{"formula": "elemental gallium-I", "case": "+1% [100] uniaxial strain", "measured": "unstrained Ga (Cmce): volume = 19.59 Å³/atom (diffraction)", "xc": "PET-OMAD-S (machine-learned potential)", "atomic volume [Å³/atom]": 19}
{"formula": "KSb₃O₄Cl₂", "sg": "Amm2, no. 38", "xc": "r²SCAN+rVV10", "atomic volume [Å³/atom]": 18}
{"formula": "AlBN₂", "sg": "P4̄m2, no. 115", "xc": "MS2", "atomic volume [Å³/atom]": 8}
{"formula": "Pb₂PoSe", "sg": "P4/mmm, no. 123", "xc": "r²SCAN+rVV10", "atomic volume [Å³/atom]": 33}